{"formula": "La2FePdSi4", "sg": "Amm2, No. 38", "xc": "r²SCAN", "ρ × λ (worst axis) [×10⁻¹⁶ Ω m²]": 32.8}
{"formula": "cubic BaZrO3", "lab value": "volume 14.73 Å³/atom (diffraction)", "xc": "HSE", "average volume per atom [Å³/atom]": 14.7}